monoclinic C2 O6 Rb2 Zn1 (space group C2/m, monoclinic) was studied in r2SCAN meta-GGA, where its E above hull equals 37 meV per atom, its cohesive energy (E_coh) equals 4.91 eV per atom and its theoretical density equals 3.50 g/cm3. Within r2SCAN meta-GGA, sodalite-type Li4Be3(PO4)3Cl is found to have an E above hull of 0.0 meV per atom, a cohesive energy (E_coh) of 5.43 eV per atom and a theoretical density of 2.42 g/cm3. Within r2SCAN+U, orthorhombic Np2 O9 P2 (space group Cmce, orthorhombic) is found to have an E above hull of 0.0 meV per atom and a theoretical density of 5.59 g/cm3. Within r2SCAN+U, orthorhombic Na1 O11 V6 (space group Cmc2_1, orthorhombic) is found to have an E above hull of 27 meV per atom and a theoretical density of 4.44 g/cm3. Within r2SCAN meta-GGA, orthorhombic O4 Pd1 Sr2 (space group Pbam, orthorhombic) is found to have an E above hull of 80 meV per atom, a cohesive energy (E_coh) of 4.71 eV per atom and a theoretical density of 5.78 g/cm3. Within r2SCAN+rVV10, rhombohedral In2 Mg3 Se6 (space group R3, rhombohedral) is found to have an E above hull of 39 meV per atom, a cohesive energy (E_coh) of 3.53 eV per atom and a theoretical density of 4.23 g/cm3. Within r2SCAN+rVV10, monoclinic P (space group C2/m, monoclinic) is found to have an E above hull of 171 meV per atom, a cohesive energy (E_coh) of 3.38 eV per atom and a theoretical density of 1.99 g/cm3. Measurements on P (P4 molecular solid) find a density of 1.82 g/cm³ (298 K). Measurements on P (red) find a cohesive energy of 332.2 kJ/mol (atomization enthalpy at 298 K). Within r2SCAN+rVV10, antifluorite Na2Se is found to have an E above hull of 0.0 meV per atom, a cohesive energy (E_coh) of 2.91 eV per atom and a theoretical density of 2.70 g/cm3. Experimentally, it has a cohesive energy of 2.72 eV per atom (heats of formation) and a density of 2.5 g/cm³. monoclinic Bi2 Se3 (space group P2_1/m, monoclinic) was studied in r2SCAN+rVV10, where its E above hull equals 36 meV per atom, its cohesive energy (E_coh) equals 3.04 eV per atom, its theoretical density equals 7.06 g/cm3 and its E_form (SOC) equals -0.294 eV per atom. When Bi2 Se3 (R-3m) is measured, the cohesive energy is 2.62 eV per atom (heats of formation) and the formation enthalpy is -139.95 kJ/mol. When Bi2 Se3 (tetradymite, R-3m) is measured, the density is 7.51 g/cm³. Within r2SCAN+rVV10, rhombohedral Cl6 Cs1 In2 Np1 (space group R3, rhombohedral) is found to have an E above hull of 101 meV per atom, a cohesive energy (E_coh) of 3.70 eV per atom, a theoretical density of 4.00 g/cm3 and an E_form (SOC) of -1.792 eV per atom. monoclinic Ca1 Cl6 Pa1 (space group C2/m, monoclinic) was studied in r2SCAN+rVV10, where its E above hull equals 39 meV per atom, its cohesive energy (E_coh) equals 4.57 eV per atom, its theoretical density equals 3.39 g/cm3 and its E_form (SOC) equals -2.448 eV per atom. Within r2SCAN meta-GGA, monoclinic KVO2(SO4)·3H2O (space group P2_1, monoclinic) is found to have an E above hull of 3 meV per atom, a cohesive energy (E_coh) of 4.23 eV per atom and a theoretical density of 2.41 g/cm3. Within r2SCAN+rVV10, CaMg2Br6 (space group C2/m) is found to have an E above hull of 15 meV per atom, a cohesive energy (E_coh) of 3.53 eV per atom and a theoretical density of 3.67 g/cm3. Within r2SCAN meta-GGA, Li2UN2 (space group P-3m1) is found to have an E above hull of 42 meV per atom, a cohesive energy (E_coh) of 4.74 eV per atom and a theoretical density of 7.92 g/cm3. Within r2SCAN+rVV10, triclinic C11H16N2O2SiW (space group P-1, triclinic) is found to have an E above hull of 343 meV per atom, a cohesive energy (E_coh) of 4.72 eV per atom, a theoretical density of 2.06 g/cm3 and an E_form (SOC) of -0.156 eV per atom. Within r2SCAN meta-GGA, monoclinic N3 Na3 W1 (space group Cc, monoclinic) is found to have an E above hull of 0.0 meV per atom, a cohesive energy (E_coh) of 4.26 eV per atom, a theoretical density of 4.60 g/cm3 and an E_form (SOC) of -0.601 eV per atom. Experimentally, N3 Na3 W1 (Cc) has a formation enthalpy of -358.7 kJ/mol (high-temperature calorimetry).